At the DFT-r2SCAN level, the (100) surface plane of FrNa2SbS4 (#121) (3.7 Å thick film) shows a theoretical smallest direct gap of 2.699 eV.
According to rev-vdW-DF2, Tl2O (#166) (+1.5% axial strain in the [11-20] direction) has a theoretical smallest direct gap of 0.484 eV.
According to v2-sregTM, RbLiCl2 (#129) has a theoretical smallest direct gap of 5.247 eV.
At the DFT-HSE06 level, Cs4AuHCl2 (#10) (+1.5% axial strain in the [010] direction) shows a theoretical smallest direct gap of 3.338 eV, an energy relative to the unstrained cell of 0.349 meV/atom and a uniaxial stress, positive in tension of 0.170 GPa.
According to DFT-HSE06, BaAgAsO4 (P-42c) has a theoretical smallest direct gap of 3.744 eV and a median energy of the optical transitions of 11.08 eV.
According to DFT-HSE06, Sc6AsN5 (#157) has a theoretical smallest direct gap of 2.764 eV and a hole mass (harmonic mean over directions) of 0.812 m_e.
At the DFT-HSE06 level, Tl2LiAlH6 (#225) shows a theoretical smallest direct gap of 2.403 eV, a hole mass (harmonic mean over directions) of 0.398 m_e and a median energy of the optical transitions of 5.708 eV.
At the PBE0 level, Al5N2PAs2 (#160) (pressurized to 8 GPa) shows a theoretical smallest direct gap of 0.397 eV.
According to HISS, Li3Au3H4F2 (#8) has a theoretical smallest direct gap of 1.979 eV.
At the HSE06@PBE level, an atomically thin sheet of ZnI2 shows a theoretical smallest direct gap of 3.258 eV.
At the HSE06+D3(BJ) level, CI3F (#62) (pressurized to 6 GPa) shows a theoretical smallest direct gap of 2.533 eV.
In experiments on AgAlS2 (I-42d), the band gap is 3.19 eV (single crystal, 300 K, thermoreflectance). According to DD-r2SCANH+SOC, AgAlS2 (#166) has a theoretical smallest direct gap of 3.588 eV.
According to DFT-r2SCAN, SrCa2Sb2 (#164) (using the SrCa2As2 cell parameters) has a theoretical smallest direct gap of 1.962 eV.
According to DFT-HSE06, Au3BrI2 (#44) has a theoretical smallest direct gap of 1.235 eV and a hole mass (harmonic mean over directions) of 0.543 m_e.
At the TASK level, the (11-20) surface plane of Sr2Au2PAs (#187) (6.6 Å thick film) shows a theoretical smallest direct gap of 0.537 eV.
In the lab, LiInSe2 (Pna21) shows a band gap of 2.86 eV. At the mBEEF level, LiInSe2 (#166) shows a theoretical smallest direct gap of 1.558 eV.